Crystal	Symmetry	System	Theory	Bulk modulus [GPa]	measured
cubic tin lead selenide Sn3PbSe4	Pm-3m	-	DFT-PBEsol	57	-
hexagonal tantalum vanadium nitride Ta2VN3	P-6m2	-	DFT (r2SCAN)	350	-
tetragonal CHfPTi	P4/mmm	-	DFT-PBEsol	180	-
cubic intermetallic CdIn2	Fm-3m	-	DFT (r2SCAN)	41	-
trigonal BeSeTeZn	P3m1	-	DFT-PBEsol	63	-
monoclinic calcium lutetium silver sulfide CaLu2Ag2S5	Cm	-	DFT (r2SCAN)	67	-
ZrNb3C4	Pm-3m	-	DFT-PBEsol	298	-
rhombohedral titanium niobium boride Ti2NbB6	R-3m	-	PET-OMAD-S (machine-learned potential)	231	-
VRu2Rh	Cmcm	-	DFT (r2SCAN)	280	-
cubic FeSbV	-	-	DFT (r2SCAN)	66	-
cubic intermetallic RhAl3	Pm-3m	-	DFT-PBEsol	147	-
hexagonal titanium scandium nitride Ti2ScN	P6_3/mmc	-	PET-OMat-S (machine-learned potential)	107	-
cubic titanium nickel silicide TiNiSi	F-43m	-	DFT-PBEsol	171	-
α-gallium(III) oxide	R-3c	-	DFT (r2SCAN)	235	bulk modulus = 220 GPa (powder, synchrotron X-ray diffraction in a diamond-anvil cell)
orthorhombic intermetallic CoPt2Ni	Cmmm	-	PET-OMat-S (machine-learned potential)	182	-
triclinic BBeCu5F16Li	P-1	-	r2SCAN+rVV10	65	-
tetragonal strontium cadmium oxide SrCdO2	P4/mmm	-	DFT-PBEsol	111	-
tetragonal zirconium ruthenium germanide ZrRuGe	P4/nmm	-	DFT (r2SCAN)	136	-
trigonal indium aluminum phosphide InAlP2	P3m1	-0.8% biaxial strain parallel to (0001)	DFT-PBEsol	79	-
B2 PdCu	Pm-3m	-	AM05	182	-
tetragonal titanium tungsten germanide TiWGe2	P4mm	-	DFT (r2SCAN)	169	-
triclinic copper technetium fluoride CuTcF6	P-1	-	DFT (r2SCAN)	35	-
rhombohedral zinc silicon nitride	R-3m	-1.6% biaxial strain parallel to (0001)	DFT-PBEsol	282	-
zinc-blende boron phosphide	F-43m	uniaxial strain ∥ [001]: +0.8%	DFT-PBEsol	166	unstrained BP (zinc blende, F-43m): bulk modulus = 173 GPa (elastic measurements)